Simulation summary

Task: estimate the r2SCAN+rVV10 result for 1T-chromium disulfide.
Answer: average volume per atom 17.2 Å³/atom

Q: What does DFT (r2SCAN) give for Na6O5AsI in No. 216?
A: The E_hull is 0.0 meV atom⁻¹, the cohesive energy is 3.61 eV/atom, the density is 3.14 g/cc and the DFT+SOC formation energy is -1.701 eV/atom.

Task: estimate the DFT (r2SCAN) result for CaP4 in No. 14.
Answer: average electron effective mass 0.80 m_0

Task: estimate the GAM result for Hg3ZnSe2Te2 in R3m (remark: doubtful: it includes the strain energy of another functional's geometry).
Answer: enthalpy of formation -0.07 eV/atom

Q: What does DFT (r2SCAN) give for ZnIrFeHf in No. 216 (remark: doubtful: the run may have ended in a false, metastable or unconverged electronic or spin state)?
A: The wavenumber of the lowest-lying optical phonon at the Brillouin zone centre (negative if imaginary) is 51.94 cm^-1.

Q: What does DFT (r2SCAN) give for a dilute Sn solute in NiCu7 in Fm-3m (remark: it replaces Cu; with a chemical potential of 0.0 eV for the replaced atom)?
A: The enthalpy of solution from the pure element is 0.23 eV.

Q: What does r2SCAN+rVV10 give for orthorhombic RuSb2(110) deposited on tetragonal CdZnTe2(100) [zincblende (110)]?
A: The work of separation (WoS) is 0.500 J/m², the shortest interatomic distance across the interface is 2.93 Å and the interfacial dipole energy is -0.401 eV.

Q: What does hybrid DFT (HSE06) give for PbTa2V2O11 in R-3m?
A: The theoretical E_g^dir is 4.14 eV, the theoretical fundamental gap including spin–orbit effects is 4.03 eV and the theoretical smallest same-k valence-to-conduction gap with SOC is 4.03 eV.
Measurements on PbTa2V2O11 (Cm) find a band gap of 2.24 eV (powder, UV-vis diffuse reflectance).

Q: What does hybrid DFT (HSE06) give for PuCdPb2O6 in No. 12?
A: The theoretical band gap is 2.48 eV.

Task: estimate the r2SCAN+rVV10 shifted to the HSE06 gap result for PaCe3K3Se8 in No. 166.
Answer: theoretical onset energy in excess of the band gap E_g 0.00 eV, direct absorption edge (α = 10 μm⁻¹) 4.23 eV, coefficient of direct absorption for 589 nm light 0.84 per μm and η_max of an ideal 0.5 μm thick solar cell (direct transitions only) 18.2 %

Q: What does r2SCAN with HSE06 band edges give for Li substituting for Zn in ZnCdMg2S4 in No. 121?
A: The (0/-) level relative to the valence band maximum is 0.82 eV and the (0/-) level's depth below the conduction band minimum is 2.64 eV.

Q: What does r2SCAN shifted to the HSE06 gap give for GaAuS2 in No. 166?
A: The refractive index extrapolated to infinite wavelength is 2.77, the high-frequency relative permittivity is 7.69, the refractive index n (λ = 589 nm) is 3.03, the birefringence in the long-wavelength limit is 0.303, the birefringence at 589 nm is 0.258 and the direct absorption edge (α = 1 μm⁻¹) is 2.46 eV.

Task: estimate the hybrid DFT (HSE06) result for B on Ge's site next to Ga on Si's site in zinc-blende SiGe in F-43m (an ordered alloy) (remark: shallow levels aren't counted).
Answer: charge state with the lowest formation energy at every E_F in the gap -2 e

Q: What does r2SCAN+rVV10 give for TaOI2 in C2/m (at 300 K)?
A: The 3rd-order/2nd-order force ratio in percent for thermal displacements with classical statistics is 17, the four-phonon percentage of the total scattering rate of heat-carrying phonons is 12 and the coherence contribution to lattice thermal conductivity in percent is 1.

Task: estimate the r2SCAN+U result for BaCoF5 in P212121.
Answer: magnetization M 0.00 μB/atom

Task: estimate the DFT (r2SCAN) result for Zn5Ag4Nb in No. 123.
Answer: unscreened plasma energy of the conduction electrons 6.58 eV, unscreened plasma energy (minimum over polarisation directions) 5.55 eV, lowest plasmon energy 11.76 eV, negative of the ratio of the real to the imaginary part of the permittivity at 633 nm 0.45, solar absorptance of an opaque sample 27 % and T_lum (film thickness 10 nm) 23 %

Q: What does DFT (r2SCAN) give for HfCoP in Pnma?
A: The 11 component of the elastic stiffness tensor in Voigt notation is 374 GPa, the 12 component of the elastic stiffness tensor in Voigt notation is 151 GPa, the 13 component of the elastic stiffness tensor in Voigt notation is 131 GPa, the 22 component of the elastic stiffness tensor in Voigt notation is 368 GPa, the 23 component of the elastic stiffness tensor in Voigt notation is 153 GPa and the 33 component of the elastic stiffness tensor in Voigt notation is 367 GPa.

Task: estimate the r2SCAN+rVV10 with HSE06 band edges result for trigonal SrSb2O6(10-11) contacted by fcc Pt(111) (remark: this method failed a lab check: a barrier's change between two metals on one substrate).
Answer: E_c − E_F at the interface 1.71 eV and E_F − E_v at the interface 3.15 eV

Q: What does vdW-DF3-opt2 give for 1T-tin diselenide?
A: The length of lattice vector a is 3.859 Å and the c is 6.047 Å.
When it is measured, a = 3.83 Å (CdI2-type layered, single crystal, HRTEM).

Task: estimate the HISS result for a (101)-cut slab of Sn2Ni4Sr (approximately 8 Å thick, with Cu on the outermost Ni sites).
Answer: workfunction 3.62 eV

Task: estimate the DFT (r2SCAN) result for In2Cu2SeS3(110) surface in No. 5 (outermost layer S, subsurface In, from the bulk band edges).
Answer: surface ionization potential 5.30 eV

Task: estimate the DFT (r2SCAN) result for Ga12Hf in No. 204.
Answer: DOS at E_F with SOC 0.50 per eV per atom

Q: What does DFT (r2SCAN) give for AlCa2SbO6(010) surface in No. 14?
A: The surface energy per unit area is 1.65 J/m².

Q: What does r2SCAN+rVV10 give for HfAg3TlTe4 in No. 215?
A: The thallium 6s occupation number per atom is 1.9, the Tl 6s-band center vs. VBM (occupied states) is -4.61 eV, the thallium 6p occupation number per atom is 1.1, the silver 4d occupation number per atom is 9.9, the Ag 4d-band center vs. VBM (occupied states) is -3.70 eV and the hafnium 5d occupation number per atom is 3.0.

Q: What does r2SCAN+rVV10 give for C14H8CuF4N4O4 in P-1 (remark: without LO-TO splitting)?
A: The highest-frequency Γ mode without LO–TO splitting is 3289 cm^-1.

Task: estimate the r2SCAN+rVV10 result for BiSbOS2 in No. 129.
Answer: average volume per atom 20.8 Å³/atom

Task: estimate the DFT (r2SCAN) result for Gd2Mo3O12 in Pba2 (at 300 K).
Answer: wavenumber below which modes carry 50% of the heat in a polycrystal with 100 nm grains 31 cm^-1 and wavenumber below which modes carry 90% of the heat in a polycrystal with 100 nm grains 229 cm^-1

Task: estimate the DFT (r2SCAN) result for Na2CoH5 in P4/mmm.
Answer: cobalt 3d occupation number per atom 7.9, Co 3d-band center vs. VBM (occupied states) -0.76 eV, hydrogen 1s occupation number per atom 1.3 and H 1s-band center vs. VBM (occupied states) -2.68 eV

Task: estimate the r2SCAN with spin–orbit coupling result for positive charge carriers (holes) in tungsten trioxide in No. 14.
Answer: peak relaxation-time-normalized power factor at room temperature 17 ×10¹⁰ W/(m K² s), peak relaxation-time-normalized power factor at 600 K 45 ×10¹⁰ W/(m K² s) and peak relaxation-time-normalized power factor at 900 K 63 ×10¹⁰ W/(m K² s)

Task: estimate the DFT (LDA) result for Bi substituting for Se (next to 1 Mo and 2 V) in VMoSe4 in No. 51 (1 of 16 replaced) (remark: doubtful: it includes the strain energy of another functional's geometry).
Answer: ΔE_sub 1.74 eV

Q: What does hybrid DFT (HSE06) give for FeKB4O6F3 in No. 14?
A: The theoretical E_g^dir is 4.27 eV.

Task: estimate the r2SCAN+U result for the (100) surface of Sr4Cu2O7 in P21/c.
Answer: surface energy per unit area 0.66 J/m²